| Crystal | Space group | Case | Functional | Remark | Result | measured |
|---|---|---|---|---|---|---|
| MnCoRhGe | F-43m | - | r2SCAN | - | elastic stiffness C11 266 GPa; elastic stiffness C12 164 GPa; elastic stiffness C44 110 GPa | - |
| a-Ti0.51Ta0.24Te0.25O2.12 | - | - | r2SCAN+rVV10 | a learned potential made the glass; this method failed its lab check; its conductivities tend to be low | κ_AF(300 K) 0.809 W m⁻¹ K⁻¹; α(300 K) 0.340 mm²/s | - |
| orthorhombic Li2SiS3 | Cmc21 | at 8 GPa | r2SCAN | - | ε_s 6.3 | - |
| monoclinic C12H9FN2O | Cc | - | r2SCAN+rVV10 | - | distance to the convex hull 257 meV per atom; cohesive energy per atom 5.24 eV per atom; crystallographic density D_x 1.47 g cm⁻³ | - |
| orthorhombic MnCs2Se3 | Cmcm | - | r2SCAN+SOC | - | orbital moment μ_L of Mn for spins parallel to the c axis 0.052 μB | - |
| monoclinic Al2Ag2TeS3 | C2 | H_i center | HSE06 | - | (+1/-1) CTL above the VBM 1.65 eV; (+1/-1) CTL below the CBM 0.95 eV | - |
| alpha-BaZn2As2 | Pnma | neutral Ba vacancy, Ba-rich | r2SCAN | - | E_form 3.71 eV | - |
| tetragonal ScGdGe | I4/mmm | Mössbauer hyperfine parameters of 155Gd | r2SCAN | - | gadolinium isomer shift δ_IS (rel. to source in SmPd3 matrix) 0.45 mm/s; e²qQ for Gd -2.01 mm/s; V_zz at the Gd nucleus -4.56 ×10²¹ V/m²; asymmetry parameter η of the Gd EFG tensor 0.00 | - |
| LuN | Fm-3m | - | PBE | - | mean atomic volume 13.6 A^3/atom | volume 13.53 Å³/atom (diffraction) |
| junction between Ga0.6875In0.3125As and In0.3125Al0.375Ga0.3125As, pseudomorphic on In0.25Al0.75As(001) | - | - | HSE06+SOC | - | conduction band step from Ga0.6875In0.3125As to In0.3125Al0.375Ga0.3125As 0.375 eV; valence band step from In0.3125Al0.375Ga0.3125As to Ga0.6875In0.3125As 0.210 eV; computed energy gap of Ga0.6875In0.3125As 0.801 eV; computed energy gap of In0.3125Al0.375Ga0.3125As 1.39 eV | - |
| interface between ScIr and AlN(000-1) | - | - | r2SCAN with HSE06 band edges | this method failed its lab check | electron injection barrier 2.67 eV; hole injection barrier 2.94 eV | - |
| tetragonal AuFe13Pr6 | I4/mcm | - | r2SCAN | 4f levels left out | computed band-gap energy 0.00 eV | - |
| HfZrS2Se2 | C2/m | sheet, 5 layers | r2SCAN+rVV10 | - | cleavage energy 0.31 J m-2 | - |
| LaTaO4 | I41/a | - | r2SCAN shifted to the HSE06 gap | - | ordinary refractive index at 589 nm 2.04; n (E ∥ c, λ = 589 nm) 2.00 | - |
| tetragonal SnIn4La5 | P4/mmm | - | r2SCAN | - | optical dielectric constant (real part, 633 nm) -3.2; absorptive part ε_2 of the complex permittivity for 633 nm light 23 | - |
| monoclinic Ti3KO6 | P21/m | - | r2SCAN | - | average DOS within approximately ±0.4 eV of the Fermi level 0.351 states/eV per atom; DOS spin polarization near E_F 56.58 %; largest atomic spin magnetic moment 0.381 μB | - |
| cubic PdPbCs2Cl6 | Fm-3m | - | r2SCAN+rVV10 | - | density of states effective mass for electrons 7.1 mₑ; effective density of states at the conduction band edge at 300 K 4.7e+20 cm⁻³; gap to the next-higher conduction band in the same spin channel 0.00 eV; hole effective mass m_p* 0.30 mₑ; hole DOS effective mass 0.67 mₑ; effective density of states in the valence band at 300 K 1.4e+19 cm⁻³ | - |
| monoclinic TlYP2Se6 | P21 | neutral V_Se center (site 5 of 6), periodic cell with 40 atoms | r2SCAN | - | mean outward NN displacement Δr around the defect -0.285 Å; largest displacement magnitude among host-lattice atoms 0.310 Å | - |
| V2OF5 | P1 | - | r2SCAN+U | - | distance to the convex hull 0.0 meV per atom; crystallographic density D_x 3.52 g cm⁻³ | - |
| Sc2Ni2Zn | P4/m | spin-orbit: if heavy | isotropic Eliashberg theory in r2SCAN | - | r2SCAN-based isotropic Migdal–Eliashberg critical temperature corrected for spin-orbit interaction where applicable 1.3 K | - |
| orthorhombic Ta3N5(110) with a cubic TbHg(100) overlayer | - | - | r2SCAN+rVV10 | this method failed a lab check: work of separation | W_sep 2.91 J m-2 | - |
| Ti3ZnB4 | Pmmm | - | r2SCAN | - | area of the smallest commensurate cell on diamond(001) with at most 2% strain 133 Å²; ε_misfit (best simple match on diamond(001)) 13.7 % | - |
| PtCu2 | P-3m1 | (11-20) surface, 4.0 Å film | HSE06 | doubtful: it includes the strain energy of another functional's geometry | surface energy 1.84 J m-2 | - |
| CsAl(SO4)2 | P-3m1 | - | HSE06 | - | computed min. direct gap 7.57 eV; computed band gap with SOC 7.57 eV | - |